AuCd-type IrMo
functional: vdW-DF
volume per atom: 15.4 Å³ per atom
experimental value: volume = 14.64 Å³/atom (diffraction)

CaF<sub>6</sub>Zr (P4<sub>2</sub>/m)
functional: DFT (PBEsol)
volume per atom: 12.8 Å³ per atom